Computed values

HSE06 run on SrTi3(BO3)4 [C2, no. 5] finished: theoretical smallest direct band-gap energy Eg,dir = 1.58 eV
r²SCAN+rVV10 run on potassium sodium bromide KNaBr2 [R-3m, no. 166] finished: theoretical smallest direct band-gap energy Eg,dir = 4.95 eV
r²SCAN+U run on CeP5O14 [P1] finished: theoretical smallest direct band-gap energy Eg,dir = 1.98 eV
LAK run on Bi4Ge3O12 [I-43d] finished: theoretical smallest direct band-gap energy Eg,dir = 4.23 eV; vs observed: band gap = 4.1 eV (eulytite, 298 K, approximate value)
HSE06 run on zinc beryllium indium sulfide ZnBeIn4S8 [F-43m, no. 216] finished: theoretical smallest direct band-gap energy Eg,dir = 2.53 eV
HSE06 run on Be3P2Se2 [I41/amd, no. 141] finished: theoretical smallest direct band-gap energy Eg,dir = 0.95 eV
HSE06 run on dysprosium thulium sulfide Dy3TmS6 [R-3, no. 148] (remark: 4f levels left out) finished: theoretical smallest direct band-gap energy Eg,dir = 3.64 eV
HSE06 run on half-Heusler YPtSb finished: theoretical smallest direct band-gap energy Eg,dir = 0.87 eV, density ρ = 9.53 g/cm3, decomposition energy ΔEd (compound minus competing phases) = -203 meV per atom; vs observed: band gap = 0.16 eV (high-temperature resistivity)